Crystal & Symmetry & Case & Theory & Remark & Result & experimental value \\
\hline
monoclinic ordered TiGe$_{0.25}$Si$_{0.75}$ & P2$_{1}$/m, #11 & dilute B$_{\mathrm{Si}}$ & DFT (r2SCAN) & with a chemical potential of -0.27 eV for the replaced atom & heat of solution from its element 0.28 eV & - \\
trigonal Sr$_{2}$OF$_{2}$ & P-3m1, #164 & - & DFT (r2SCAN) & - & density 4.60 g/cm³; cohesive energy 5.32 eV/atom & - \\
orthorhombic Hf$_{2}$N$_{2}$S & Immm, #71 & Hf$_{\mathrm{i}}$ & r2SCAN with HSE06 band edges & further charges may be stable & emission width at 300 K (electron capture at charge +3) 0.34 eV & - \\
tetragonal CsPbBrCl$_{2}$ & P4/mbm, #127 & - & hybrid DFT (HSE06) & - & calculated band gap 2.61 eV & CsPbBrCl2 (alloy, Pnma): band gap = 2.88 eV \\
tetragonal Co$_{6}$AlSi & P4/mmm, #123 & - & DFT (r2SCAN) & - & permittivity at 633 nm (ε1) -6.7; permittivity at 633 nm (ε2) 30 & - \\
tetragonal BiCoPa$_{2}$O$_{8}$ & I-4, #82 & - & r2SCAN+U & - & field gradient Vzz (Bi) 11.2 ×10²¹ V/m²; field gradient's asymmetry (Bi) 0.00; quadrupole coupling size (Bi) 114 MHz; highest NQR line (Bi) 19.0 MHz; field gradient Vzz (Co) -17.5 ×10²¹ V/m²; field gradient's asymmetry (Co) 0.00 & - \\
tetragonal AgCu$_{2}$NbSe$_{4}$ & P-42m, #111 & electron carriers & r2SCAN with spin–orbit coupling & - & Seebeck coefficient at 600 K (doping 1e+18 per cm³) -638 μV/K; Seebeck coefficient at 600 K (doping 1e+19 per cm³) -441 μV/K; Seebeck coefficient at 600 K (doping 1e+20 per cm³) -255 μV/K; Seebeck coefficient at 600 K (doping 1e+21 per cm³) -110 μV/K & - \\
luzonite-type Ga$_{0.75}$Al$_{0.25}$As & - & - & GW (G0W0 from r2SCAN) & - & calculated least direct gap 1.82 eV; quasiparticle weight at valence top 0.78; quasiparticle weight at conduction bottom 0.79; calculated band gap with spin-orbit coupling 1.72 eV; calculated least direct gap with spin-orbit coupling 1.72 eV & Ga0.75Al0.25As (alloy, F-43m): band gap = 1.81 eV (film, 300 K, direct, reflectivity) \\
rock-salt InAs & - & Si$_{\mathrm{As}}$, 1 of 16 replaced & HISS & - & density of states within about 0.4 eV of the Fermi level 0.442 states/eV per atom & - \\
Rb4MoF10 & Cm & - & DFT (r2SCAN) & - & electrons per atom (filled shells, Rb 4p) 6.0; band centre from the valence band top (filled shells, Rb 4p) -7.92 eV; electrons per atom (filled shells, Mo 4d) 2.9; band centre from the valence band top (filled shells, Mo 4d) -6.08 eV; electrons per atom (filled shells, F 2p) 5.6; band centre from the valence band top (filled shells, F 2p) -2.92 eV & - \\
monoclinic Li$_{2}$Cu$_{2}$TeO$_{6}$ & C2/m, #12 & - & r2SCAN shifted to the HSE06 gap & - & refractive index at 589 nm (along c) 1.80; refractive index at 589 nm (perpendicular to the bc plane) 1.91; refractive index at 589 nm (along b) 2.13 & - \\
rhombohedral Lu$_{2}$O$_{3}$ & R-3c, #167 & - & DFT (r2SCAN) & - & electron density of states mass 0.42 m_e; effective density of conduction states at 300 K 6.7e+18 per cm³; distance to the next conduction band 1.74 eV; hole mass 4.0 m_e; hole density of states mass 4.9 m_e; effective density of valence states at 300 K 2.8e+20 per cm³ & - \\
BaLa4 & I4/mmm & - & DFT (r2SCAN) & - & volume 42.9 Å³ per atom & - \\
Cs2ThI6 & P-3m1 & (0001) surface, 20.5 Å film & DFT (PBEsol) & - & surface ionization energy 5.81 eV & - \\
tetragonal Ac$_{2}$SeSBr$_{2}$ & P-4m2, #115 & (001) plane strained biaxially by +0.5% & DFT (r2SCAN) & without LO-TO splitting & highest zone-center phonon frequency 209 cm⁻¹ & - \\
orthorhombic Mg$_{2}$NiRhGe$_{2}$ & Ibam, #72 & - & DFT (r2SCAN) & - & formation energy -0.44 eV per atom & - \\